DFT results

Ti₅VRu₆ (#71) was studied in DFT (r2SCAN), where its free-carrier plasma energy without interband screening equals 4.14 eV, its lowest principal unscreened plasma frequency equals 3.99 eV, its lowest plasmon energy ħω_pl equals 10.92 eV, its solar energy absorption of an opaque layer equals 42 %, its visible light transmittance of a 10 nm film equals 9 % and its width of the hyperbolic region equals 0.00 eV.

Within DFT (r2SCAN), La4ON3 (Pm-3m) is found to have a main component V_zz of the EFG tensor at O of 0.00 ×10²¹ V/m², a main component V_zz of the EFG tensor at N of -0.48 ×10²¹ V/m², a N quadrupolar asymmetry parameter η_Q of 0.00, a magnitude of the N quadrupole coupling constant of 0.237 MHz and a highest pure quadrupole resonance frequency of nitrogen of 0.178 MHz.

Within r2SCAN + spin-orbit coupling, valence-band holes in Zr₃TiS₈ (#166) (remark: The undoped crystal's own electrons and holes change the coefficient by 10 μV/K or more up to 10¹⁸ per cm³ at 600 K and up to 10¹⁹ at 900 K, and the second set's often at heavier doping and lower temperature too. Those values hang on the gap, and on giving electrons and holes the same relaxation time. r2SCAN usually makes a gap too narrow. HSE06 gives these bands a gap of 1.28 eV) is found to have a peak relaxation-time-normalized power factor at room temperature of 17 ×10¹⁰ W/(m K² s), a peak relaxation-time-normalized power factor at 600 K of 41 ×10¹⁰ W/(m K² s) and a peak relaxation-time-normalized power factor at 900 K of 68 ×10¹⁰ W/(m K² s).

Within r2SCAN+rVV10, Fr₂GeSe₃ (#12) is found to have a main component V_zz of the EFG tensor at Ge of -8.07 ×10²¹ V/m², a Ge quadrupolar asymmetry parameter η_Q of 0.80, a magnitude of the Ge quadrupole coupling constant of 38.3 MHz and a highest pure quadrupole resonance frequency of germanium of 6.03 MHz.

Within r2SCAN+rVV10, C₁₀H₂F₄O₂S (#2) is found to have a mean Bader charge on carbon atoms of 0.44 e, a mean Bader charge on hydrogen atoms of 0.15 e, a mean Bader charge on oxygen atoms of -1.17 e, a mean Bader charge on sulfur atoms of 0.34 e and a mean Bader charge on fluorine atoms of -0.67 e.

barium hexaboride (#221) was studied in HSE06 + spin-orbit coupling, where its number density of carriers of each sign without doping at room temperature equals 7.8e+15 cm^-3, its number density of carriers of each sign without doping at 600 K equals 1.1e+18 cm^-3 and its number density of carriers of each sign without doping at 900 K equals 7.7e+18 cm^-3.

Within r2SCAN + spin-orbit coupling, valence-band holes in Bi₃O₃(AsO₄) (#160) is found to have a S (900 K, doping 1e+18 cm⁻³) of 815 uV/K, a S (900 K, doping 1e+19 cm⁻³) of 616 uV/K, a S (900 K, doping 1e+20 cm⁻³) of 418 uV/K and a S (900 K, doping 1e+21 cm⁻³) of 218 uV/K.

A Mo-site vacancy in WMo₃Se₈ (#187) (Wyckoff site 2h, x = 1/3, y = 2/3, z = 0.25) was studied in r2SCAN+rVV10 with HSE06 band edges, where its no-phonon line energy for electron trapping by the defect in charge state 0 equals 1.01 eV, its relaxation energy E_rel (electron capture, initial charge 0) equals 0.14 eV, its average phonon energy for electron capture in charge state 0 equals 18 meV, its Huang–Rhys factor (lower bound) for electron capture in the 0 charge state equals 7.8, its classical barrier for nonradiative electron capture in the 0 charge state equals 1.35 eV and its emission peak energy for radiative electron capture in charge state 0 equals 0.87 eV.

Within r2SCAN+rVV10, Mg₁₈GeSe₆S₁₃ (#148) is found to have a bulk modulus B of 76 GPa.

Nb₅Te₄ (#87) was studied in DFT (r2SCAN), where its total DOS at the Fermi energy calculated with SOC equals 0.57 per eV per atom.

AgCuO₂ (#12) was studied in DFT (PBEsol), where its mean atomic volume equals 11.9 Å^3/atom. Experiment gives AgCuO2 (R-3m) a volume of 12.39 Å³/atom (diffraction).

LaHfTaO6 (P-31c) was studied in DFT (r2SCAN), where its slope of E_g versus pressure equals 12.6 meV/GPa, its computed band-gap deformation potential dE_g/d ln V equals -1.68 eV, its computed direct-gap volume deformation potential a_V equals -1.28 eV and its bulk modulus under hydrostatic loading equals 134 GPa.

Within r2SCAN+rVV10, Rb₃Y₃TiS₈ (#166) is found to have a mean Bader charge on rubidium atoms of 0.81 e, a mean Bader charge on yttrium atoms of 2.03 e, a mean Bader charge on titanium atoms of 1.93 e and a mean Bader charge on sulfur atoms of -1.31 e.

Within DFT (r2SCAN), ScRhPtZn (#216) is found to have a mean atomic volume of 15.2 Å^3/atom.

Within DFT-LDA, PdAu₂InSb (#156) is found to have a mean atomic volume of 20.1 Å^3/atom.

Within DFT (r2SCAN), SrCuAu₄In₂ (#166) is found to have a free-carrier plasma energy without interband screening of 5.78 eV, a lowest principal unscreened plasma frequency of 3.06 eV, a lowest plasmon energy ħω_pl of 11.22 eV, a quasi-static Q_LSPR (−ε_1/ε_2) at 633 nm of 0.55, a solar energy absorption of an opaque layer of 30 % and a visible light transmittance of a 10 nm film of 25 %.

Within r2SCAN+rVV10 with HSE06 band edges, a Rb-site vacancy in RbBSe₃ (#14) (remark: further charges may be stable) is found to have a trap level E_t − E_v (0/-) of 0.55 eV and a trap depth E_c − E_t (0/-) of 1.95 eV.

Within DFT (r2SCAN), Ga₃Al₂P₄Sb (#160) (-2.25% isotropic strain within the (112̄0) plane) is found to have a unit-cell parameter a of 3.903 Å, a lattice constant c of 47.43 Å, a ρ_calc of 3.980 g/cc, an average nearest-neighbor distance ⟨d_NN⟩ of 2.351 Å, a shortest Ga–X distance (X in the first shell) of 2.317 Å and a maximum distance from Ga to its first-shell neighbors of 2.595 Å.

YGaSiGe (#123) was studied in DFT (r2SCAN), where its electronic DOS in a window of about ±0.2 eV centered on the Fermi energy equals 0.375 states/eV per atom.

Within DFT (r2SCAN), BaMgInAl₂ (#44) is found to have a magnitude of the Mg quadrupole coupling constant of 5.85 MHz, a highest pure quadrupole resonance frequency of magnesium of 1.72 MHz, a main component V_zz of the EFG tensor at In of 3.38 ×10²¹ V/m², an In quadrupolar asymmetry parameter η_Q of 0.49, a magnitude of the In quadrupole coupling constant of 63.0 MHz and a highest pure quadrupole resonance frequency of indium of 10.3 MHz.

Within DFT (r2SCAN), Ba₂AgPtO₆ (#87) is found to have a K/G of 3.27, a P-wave velocity V_P of 4.28 km s⁻¹, a shear wave velocity of 2.00 km s⁻¹, an average speed of sound of 2.25 km s⁻¹, a θ_D of 274 K and a minimum lattice thermal conductivity κ_min of 0.77 W/(m K).

Ca₂AgNiN₂ (#47) was studied in DFT (r2SCAN), where its main component V_zz of the EFG tensor at Ni equals -3.09 ×10²¹ V/m², its Ni quadrupolar asymmetry parameter η_Q equals 0.27, its magnitude of the Ni quadrupole coupling constant equals 12.1 MHz and its highest pure quadrupole resonance frequency of nickel equals 6.13 MHz.

Within DFT (r2SCAN), tetragonal SiS2 (I-42d) (+1.6% biaxial strain in the (110) plane) (remark: without LO-TO splitting) is found to have a highest Γ-point phonon frequency of 542 1/cm. In the lab, unstrained SiS2 (bulk chain structure of edge-sharing tetrahedra, Ibam) shows a highest zone-centre phonon of 630 cm⁻¹ (Raman).

Within r2SCAN + spin-orbit coupling, Cu₂HgSiTe₂S₂ (#5) (remark: The undoped crystal's own electrons and holes change the coefficient by 10 μV/K or more up to 10¹⁸ per cm³ at 600 K and up to 10¹⁹ at 900 K, and the second set's often at heavier doping and lower temperature too. Those values, of which some even have their sign reversed, hang on the gap, and on giving electrons and holes the same relaxation time. r2SCAN usually makes a gap too narrow. HSE06 gives these bands a gap of 0.96 eV) is found to have an intrinsic σ/τ at room temperature of 0.00093 ×10¹⁸ per Ω m s, an intrinsic σ/τ at 600 K of 0.088 ×10¹⁸ per Ω m s and an intrinsic σ/τ at 900 K of 0.60 ×10¹⁸ per Ω m s.

Within r2SCAN+rVV10, RuWO6 (R-3) is found to have a formation energy of -1.51 eV atom⁻¹.

Within r2SCAN with HSE06 band edges, substitutional Sr on the Rb site in Rb₂PdF₆ (#225) (in the growth limit that most favours this defect) (remark: further charges may be stable; Its formation energy is below zero at every Fermi level, so either the crystal takes up this defect in bulk, or a competing phase that would limit it isn't listed) is found to have an energy of formation for net charge +1 with the electron chemical potential at the VBM of -2.35 eV and an energy of formation for net charge 0 with the electron chemical potential at the VBM of -0.12 eV.

Within r2SCAN+D3(BJ)-ATM, substitutional Ir on the Si site in 2H-silicon carbide (with 4.17% iridium) is found to have a computed width of the largest electronic gap close to E_F of 1.439 eV and a computed HOMO-LUMO energy gap ΔE_HL of 0.000 eV. Measurements on undoped SiC (2H, P63mc) find a band gap of 3.2 eV.

Conduction electrons in orthorhombic perovskite neodymium scandate was studied in hybrid DFT (HSE06), where its S (300 K, doping 1e+18 cm⁻³) equals -683 uV/K, its S (300 K, doping 1e+19 cm⁻³) equals -485 uV/K, its S (300 K, doping 1e+20 cm⁻³) equals -291 uV/K and its S (300 K, doping 1e+21 cm⁻³) equals -131 uV/K.

NaTeO₂Cl (#11) was studied in DFT (r2SCAN), where its main component V_zz of the EFG tensor at Cl equals -2.48 ×10²¹ V/m², its Cl quadrupolar asymmetry parameter η_Q equals 0.29, its magnitude of the Cl quadrupole coupling constant equals 4.90 MHz and its highest pure quadrupole resonance frequency of chlorine equals 2.49 MHz.

Zr4NbZn3 (P4/mmm) was studied in DFT (r2SCAN), where its free-carrier plasma energy without interband screening equals 3.70 eV, its lowest principal unscreened plasma frequency equals 2.25 eV, its lowest plasmon energy ħω_pl equals 16.08 eV, its solar energy absorption of an opaque layer equals 42 %, its visible light transmittance of a 10 nm film equals 20 % and its width of the hyperbolic region equals 0.00 eV.

Ba2Tl2O5 (Ima2) (+1.2% biaxial strain in the (001) plane) was studied in DFT (r2SCAN), where its maximum distance from Ba to its first-shell neighbors equals 2.988 Å and its strain perpendicular to the (001) plane equals -1.192 %.

BeCd6Se5Te2 (R3m) was studied in hybrid DFT (HSE06), where its computed VBM–CBM gap equals 0.85 eV.